Calculated properties

crystal, space group, system, theory, volume [Å³ per atom], expt.
Pt-Au-Cu compound Pt₃Au₂Cu, "P3̄m1, #164", -, DFT (r2SCAN), 15.4, -
NiPdAl2, P4/mmm, -, DFT (r2SCAN), 13.0, -
Ge₃Ga₃Sb₃SeS₂, "P31m, #157", -, MACE-MPA-0+D3(BJ) (machine-learned potential), 26.5, -
sodium lithium yttrium arsenide NaLi₂YAs₂, "P3̄m1, #164", -, MACE-MPA-0 (machine-learned potential), 19.3, -
Si4N4SO, Cm, -, hybrid DFT (HSE06), 12.4, -
NaIrS2, R-3m, -, DFT (r2SCAN), 17.8, -
SiO2, Ama2, at 8 GPa, DFT (PBEsol), 12.3, "SiO2 (P3221) at ambient pressure: volume 12.56 Å³/atom (298 K, diffraction)"
dhcp Cu, -, -, DFT (r2SCAN), 11.4, Cu (Fm-3m): volume 11.58 Å³/atom (diffraction)
Sc₄PSe₃, "Pm3̄m, #221", (111) in-plane biaxial strain of -1%, hybrid DFT (HSE06), 19.5, -
CdInAsS, "R3m, #160", uniaxial strain ∥ [0001]: -1.5%, hybrid DFT (HSE06), 26.9, -
Sc-Zr-Ru compound ScZr₂Ru₃, "P3̄m1, #164", -, DFT (r2SCAN), 17.0, -
In3Br4, Pm-3m, no spin, r²SCAN+rVV10, 33.5, -
indium gallium arsenide InGa₂As₃, "P6₃mc, #186", -, N12, 24.4, -
Cd₄Zn₇CoMo₁₂O₄₈, "C2, #5", -, hybrid DFT (HSE06), 37.3, -
ordered MnAl₁.₅Ga₁.₅, "C222, #21", (001) in-plane biaxial strain of +2.4%, DFT (PBEsol), 14.2, -
zirconium tantalum aluminum carbide ZrTaAlC, "P3̄m1, #164", -, WC, 15.5, -